Calculated properties

Calculations on FeSbO2 (#166) with r²SCAN+U yield a volume of 13.8 Å³ per atom.

With DFT (r2SCAN), we obtain for PbZr2O2 (I4/mmm) a volume of 16.3 Å³ per atom.

Calculations on Cu2CdSnS2Te2 (#42) with DFT (r2SCAN) yield a volume of 25.5 Å³ per atom.

With r²SCAN+D3(BJ), we obtain for C6H18Cl4P2Si (#14) a volume of 10.9 Å³ per atom. Measurements on it find a volume of 11.17 Å³/atom (120 K, diffraction).